DFT results

ZnIn₄Ga intermetallic (I422, no. 97) by r²SCAN -> enthalpy of formation 0.05 eV atom⁻¹
Ca3SnTe4 (P4/mmm) by r2SCAN+rVV10 -> enthalpy of formation -1.50 eV atom⁻¹
CoNi₂Be₃ intermetallic (P3̄m1, no. 164) by r²SCAN -> enthalpy of formation -0.41 eV atom⁻¹
gold zinc antimonide (Au₂ZnSb) (C2/m, no. 12) by r²SCAN -> enthalpy of formation -0.04 eV atom⁻¹
rubidium platinum arsenide (Rb₂PtAs₂) (Cmcm, no. 63) by r2SCAN+rVV10 -> enthalpy of formation -0.60 eV atom⁻¹
YSn₃ intermetallic (I4/mmm, no. 139) by MACE-MPA-0 (machine-learned potential) -> enthalpy of formation -0.41 eV atom⁻¹; vs experimental value: YSn3 (Pm-3m): formation enthalpy -209.2 kJ/mol (calorimetry)
TiSn₂NbSe₃S₅ (Pm, no. 6) by rev-vdW-DF2 -> enthalpy of formation -0.76 eV atom⁻¹
Ni₆Rh₃Sb₇Te₅ (P31m, no. 157) by r²SCAN -> enthalpy of formation -0.31 eV atom⁻¹